Calculated properties

PBE run on Li8OF3 (R-3m), wavelength: 633, thickness: 10 finished: lowest plasma energy ħω_p over all polarisations = 1.43 eV, width of the transparency window above the lowest plasmon = 6.66 eV, optical reflectance for 633 nm light = 65 %, plasmonic quality factor −ε_1/ε_2 at 633 nm = 6.75, color coordinate L* = 84, colour coordinate a* = 0.00
r2SCAN+U run on Ag2Ni2TiO5 (Pm) finished: density = 6.50 g cm⁻³, decomposition energy ΔE_d (compound minus competing phases) = 27 meV per atom
PBEsol, fully quasi-harmonic run on L21 AgAuZn2 finished: mean linear thermal expansion coefficient at 300 K (full QHA, PBEsol) = 25.9 ×10⁻⁶ K⁻¹
PBE run on (100) Al2Cd surface (I4/mmm), 6.1 Å film finished: density of states within about 0.2 eV of the Fermi energy = 0.469 states/eV per atom
HSE06 run on Al2Se3 (Cc) finished: calculated smallest direct gap = 2.92 eV [observed: band gap = 3.1 eV (α, monoclinic)]
VASP (PBEsol with hybrid band edges) run on GeO2, doped with 10^15 cm⁻³ Ga, grown at 800 °C with anion share 1 and 10^−1 bar of hydrogen (remark: hydrogen from H2 or its compound with the anion, whichever gives it the lower chemical potential) finished: electronic chemical potential μ_e at T = 300 K = 3.36 eV, acceptor transition level relative to the VBM = 0.178 eV, log10(compensating charge concentration [cm^-3]) = 15, base-10 logarithm of the equilibrium solubility in cm⁻³ = 17.96, dopant supersaturation = -1.25 eV
LDA run on ordered Hf0.25Ti0.75H2 (I4/mmm) finished: density of states within about 0.4 eV of the Fermi energy = 0.417 states/eV per atom, enthalpy of mixing ΔH_mix from the I4/mmm end members TiH2 and HfH2 = 6.737 meV per atom
r2SCAN run on CrBO3 (R-3c) finished: G-modulus = 125 GPa, E-modulus = 314 GPa
r2SCAN run on Ba2Hg (I4/mmm) finished: cell volume per atom = 45.7 A^3/atom [observed: volume = 44.66 Å³/atom (diffraction)]
PBEsol run on Lu (P63/mmc), +2% uniaxial strain along [0001] finished: lowest optical phonon frequency at Γ (imaginary shown as negative) = 69.06 cm^-1, phonon contribution to the basal-plane electrical resistivity at 300 K = 58.77 μΩ·cm, c-axis electron-phonon resistivity at 300 K = 28.89 μΩ·cm, electron-phonon coupling constant λ = 0.611, electronic mean free path ℓ at 300 K = 2.405 nm [observed: unstrained Lu (P63/mmc): resistivity = 76.6 μΩ cm (in the basal plane, 295 K, handbook value), resistivity = 34.7 μΩ cm (along c, 295 K, handbook value), electron–phonon coupling constant = 0.31]
HSE06 run on CsIO3 (R3m) finished: high-frequency relative permittivity = 2.91, lowest Γ-point optical vibrational wavenumber = 67 cm^-1, frequency of the highest optical mode at the Γ point (LO–TO splitting included) = 837 cm^-1
r2SCAN run on RuPd2Be2 (I4/mmm) finished: density = 9.41 g cm⁻³, E_coh per atom = 4.74 eV atom⁻¹, density of states at the Fermi level = 0.70 per eV per atom
r2SCAN run on MgHf2S4 (P2/m) finished: width of the transparency window above the lowest plasmon = 0.67 eV, width of the spectral range with hyperbolic behavior = 0.89 eV, CIE 1976 a,b chroma = 26, color coordinate L* = 42, colour coordinate a* = 16, b* component in CIE L*a*b* color space = -21
HSEsol run on RbLiHgCl4 (I-4) finished: cell volume per atom = 30.0 A^3/atom
PBE run on ordered Si0.5Ge0.25Sn0.25 (P3m1), +2% biaxial strain in the (0001) plane (remark: without LO-TO splitting) finished: top zone-centre optical mode = 361 cm^-1
r2SCAN run on ZrSi2-type HfSi2 finished: density of states within about 0.2 eV of the Fermi energy = 0.218 states/eV per atom, relative energy E_rel (reference: Fddd structure) = -79.49 meV per atom